Simulation summary

Ni6TiW (space group P-6m2) was studied in r2SCAN meta-GGA, where its shear modulus of elasticity equals 107 GPa, its Young's modulus E equals 281 GPa, its Poisson's ratio ν equals 0.31, its density ρ equals 10.5 g/cm³, its incompressibility K equals 242 GPa and its A^U equals 0.42. The (H_i–Zr_In) defect complex in bixbyite In2O3 (space group Ia-3) was studied in HSE06 hybrid DFT, where its total magnetic moment in charge state +2 equals 0 Bohr magnetons. CoFeO6Sr2 (space group I4/mmm) was studied in r2SCAN+U, where its real part of the dielectric function at 633 nm equals 4.4 and its imaginary part of the dielectric function at 633 nm equals 9.4. Within r2SCAN meta-GGA, MnPd14Sb (space group P4/mmm) is found to have a magnitude of ms(Mn) with SOC of 4.23 Bohr magnetons. Within r2SCAN+rVV10, wurtzite InSb (at 300 K) is found to have an a-axis lattice thermal conductivity of 12 W/m·K, a κL along b of 12 W/m·K and a lattice thermal conductivity along the c axis of 11 W/m·K. In the lab, InSb (F-43m) shows a thermal conductivity of 18 W/(m K) (1e+17 carriers per cm³, 273 K, n-type) and a thermal conductivity of 0.16 W/(cm K) (300 K, lattice part, n-type). F5NiZn (space group P2_1/c) was studied in HSE06 hybrid DFT, where its size of the largest magnetic moment inside any nickel atomic sphere equals 0.87 Bohr magnetons. La6MoO12 (space group R-3) (+1.5% biaxial strain in the (10-10) plane, other dimensions held) was studied in r2SCAN meta-GGA, where its lowest zone-centre optic mode frequency (negative when imaginary) equals 77.69 cm^-1, its mean clamped-ion dielectric constant equals 4.532 and its polarization-averaged long-wavelength refractive index equals 2.129. CaIrLa2 (space group R3m) (at 4 GPa) was studied in DFT (PBEsol), where its mean atomic volume equals 31 Å^3/atom. B4ThW (space group Cmmm) was studied in r2SCAN meta-GGA, where its shear modulus of elasticity equals 200 GPa and its Young's modulus E equals 467 GPa. The (210) facet of As3Ge2Mg2P (space group C2) was studied in r2SCAN+rVV10, where its E_surf equals 0.8 J/m^2. Within r2SCAN+rVV10 with HSE06 band edges, the point defect Va_Se in příbramite (CuSbSe2) (space group Pnma) (site 4c at 0.12 0.25 0.32) (remark: further charges may be stable) is found to have an E(0/2+) - E_VBM of 0.45 eV and an E_CBM - E(0/2+) of 0.76 eV. Within PBE0, double perovskite Ba2NiO6W is found to have a lattice parameter a of 8.065 Å. In the lab, Ba2NiO6W (Fm-3m) shows a = 8.067 Å (powder XRD). MnV2SbO8 (space group Cmmm) was studied in r2SCAN+U, where its B/G equals 2.40, its vl equals 8.14 km s⁻¹, its transverse sound velocity equals 4.22 km s⁻¹, its vm equals 4.72 km s⁻¹, its θ_Debye equals 645 K and its lower limit of lattice thermal conductivity equals 1.9 W/m·K. Within r2SCAN meta-GGA, Al4AsBN4 (space group R3m) is found to have a DOS near EF (about ±0.2 eV) of 0.101 states/eV per atom. Within r2SCAN+rVV10, CuSe3SmSr (space group Cmcm) is found to have an a-axis hole effective mass of 0.69 m0, an effective mass of holes in the c direction of 0.80 m0 and a hole mass along the b-axis of 1.7 m0. MgMn2O6Zn (space group R3) (at 600 K) was studied in r2SCAN+U, where its force from third-order IFCs as % of that from second-order IFCs at classical thermal displacements equals 19, its 100 × τ_4ph⁻¹/τ_total⁻¹ for heat-carrying modes equals 14 and its percentage of lattice thermal conductivity from wave-like tunnelling equals 9.